Computed values

We ran VASP (PBEsol with hybrid band edges) on Ge with 45% Si, doped with 10^17.8 cm⁻³ Ga, grown at 600 °C with 10^−1 bar of hydrogen, annealed at 300 °C (remark: an upper limit) and found that its log₁₀ of the charge carried by compensating defects in e per cm³ is 12. When VCsCl6 [R-3m, rhombohedral] is calculated with r2SCAN+rVV10, the net magnetic moment μ is 0.00 Bohr magnetons per atom. We ran r2SCAN+rVV10 on Sc2MgTe2I4 [C2/m, monoclinic] and found that its atomic volume is 33.9 Å^3/atom. We ran PBEsol on α-Zr (2 GPa) and found that its resistivity–mean free path product in the basal plane is 14.07 10⁻¹⁶ Ω m² and its ρ0 × λ (∥ c) is 9.164 10⁻¹⁶ Ω m². We ran r2SCAN on LiGeSb [F-43m, cubic] and found that its minimum plasma frequency over polarization directions is 3.28 eV, its α_sol (flat surface) is 9 % and its daylight transmittance at a film thickness of 10 nm is 22 %. We ran r2SCAN on RbNaSiO3 [Cc] and found that its ΔEf is -2.50 eV/atom. We ran r2SCAN+rVV10 on Ti2B2N [R-3m, rhombohedral] and found that its signed distance to the hull of all other phases (positive above) is 73 meV/atom and its total density of states (TDOS) at EF is 0.33 per eV per atom. We ran HSE06 on AlAgS2 [P3m1, trigonal] and found that its calculated minimum direct band gap is 2.99 eV. When AlAgS2 (I-42d) is measured, the band gap is 3.13 eV (single crystal, room-temperature gap). We ran LDA on ordered Ge0.875Si0.125C [P3m1, trigonal] (remark: doubtful: it includes the strain energy of another functional's geometry) and found that its ΔEf is 0.71 eV/atom. When CrHS2 [I41md, tetragonal] is calculated with PBE, the largest atomic magnetic moment is 2.67 Bohr magnetons, the μ0M is 0.53 T and the min(E_non-FM) − EFM is 18 meV per magnetic atom. When OsV2 [I4/mmm, tetragonal] is calculated with PBEsol, the intrinsic resistivity at 300 K is 8.8 μΩ cm. When Sc2OsSi2 [C2/m] is calculated with r2SCAN, the mass per unit volume is 6.48 g/cm³, the signed distance to the hull of all other phases (positive above) is 10 meV/atom, the cohesive energy Ec is 5.98 eV/atom and the total density of states (TDOS) at EF is 0.51 per eV per atom.